crystal & space group & functional & result & experiment \\
\hline
W & Pm$\bar{3}$n & r²SCAN & resistivity rise at 300 K 0.37 % per K; resistivity at 77 K 1.8 μΩ cm; current weighted mean free path at 300 K 14 nm; Drude lifetime at 300 K 19 fs; electronic thermal conductivity by Wiedemann Franz at 300 K 58 W/(m K); plasma energy 4.4 eV & W (Im-3m): plasma energy = 6.41 eV (Drude fit by eye to infrared optical constants) \\
ScNiSi$_3$ & Cmmm & r²SCAN & resistivity rise at 300 K 0.38 % per K; resistivity at 77 K 2.7 μΩ cm; resistivity of 8nm wire along best of three axes at 300 K 30 μΩ cm; current weighted mean free path at 300 K 8.8 nm; Drude lifetime at 300 K 11 fs; electronic thermal conductivity by Wiedemann Franz at 300 K 31 W/(m K) & - \\
NdP$_{2}$Rh$_{2}$ & P4/nmm, tetragonal & r²SCAN & resistivity rise at 300 K 0.38 % per K; resistivity at 77 K 6.4 μΩ cm; resistivity of 8nm wire along best of three axes at 300 K 60 μΩ cm; current weighted mean free path at 300 K 4.2 nm; Drude lifetime at 300 K 7.8 fs; electronic thermal conductivity by Wiedemann Franz at 300 K 15 W/(m K) & - \\
BaPtSb & P-6m2 & r²SCAN & resistivity rise at 300 K 0.34 % per K; resistivity at 77 K 9.8 μΩ cm; resistivity of 8nm wire along best of three axes at 300 K 41 μΩ cm; current weighted mean free path at 300 K 4.3 nm; Drude lifetime at 300 K 6.1 fs; electronic thermal conductivity by Wiedemann Franz at 300 K 17 W/(m K) & - \\
V$_5$RhSi$_2$ & P$\bar{4}$m2 & r²SCAN & resistivity rise at 300 K 0.40 % per K; resistivity at 77 K 3.4 μΩ cm; resistivity of 8nm wire along best of three axes at 300 K 54 μΩ cm; current weighted mean free path at 300 K 2.8 nm; Drude lifetime at 300 K 7.8 fs; electronic thermal conductivity by Wiedemann Franz at 300 K 17 W/(m K) & - \\